Computed values

With PET-OMAD-S (machine-learned potential), we obtain for CsCl-type LiAg in Pm-3m an enthalpy of formation of -0.2 eV per atom. Calculations on hexagonal lithium europium fluoride (LiEuF3) in P6_3/m with DFT-r2SCAN yield an enthalpy of formation of -3.7 eV per atom. Calculations on monoclinic lead lanthanum sulfide (PbLa2S4) in Cc with r2SCAN+rVV10 yield an enthalpy of formation of -2.0 eV per atom. Calculations on orthorhombic SnSeO4 in Pnma with rSCAN (remark: doubtful: it includes the strain energy of another functional's geometry) yield an enthalpy of formation of -1.0 eV per atom. With PBEsol+D3(BJ), we obtain for cubic sodium aluminum silicide (NaAlSi) in F-43m an enthalpy of formation of 0.1 eV per atom. With DFT-PBE, we obtain for orthorhombic TiFe6Co3 intermetallic in Cmmm an enthalpy of formation of -0.1 eV per atom. Calculations on orthorhombic BaSbO2I in Cmcm with r2SCAN+rVV10 yield an enthalpy of formation of -2.1 eV per atom. With r2SCAN+U, we obtain for orthorhombic zinc nickel oxide (ZnNi6O8) in Cmmm an enthalpy of formation of -1.2 eV per atom. Calculations on trigonal LiAs2O3I in P321 with r2SCAN+rVV10 yield an enthalpy of formation of -1.3 eV per atom. With r2SCAN+U+rVV10, we obtain for orthorhombic potassium vanadium fluoride (KV2F7) in Imma an enthalpy of formation of -3.2 eV per atom. With r2SCAN+rVV10, we obtain for NaMn2CrO6 in P63/m an enthalpy of formation of -2.2 eV per atom. Calculations on triclinic Sr2CuSbO6 in P-1 with DFT-r2SCAN yield an enthalpy of formation of -2.1 eV per atom. Calculations on Zn2HfSiO6 in R3 with DFT-PBEsol yield an enthalpy of formation of -2.4 eV per atom. Calculations on TiRhAl2 in P3m1 with PET-MAD-S 1.6 (machine-learned potential) yield an enthalpy of formation of -0.4 eV per atom. Calculations on rhombohedral HfNi3 intermetallic in R-3m with DFT-r2SCAN yield an enthalpy of formation of -0.5 eV per atom. When HfNi3 (P63/mmc) is measured, the formation enthalpy is -200 kJ/mol, or -0.52 eV per atom. With DFT-r2SCAN, we obtain for monoclinic Cs2AgGeCl5 in Cm an enthalpy of formation of -1.5 eV per atom.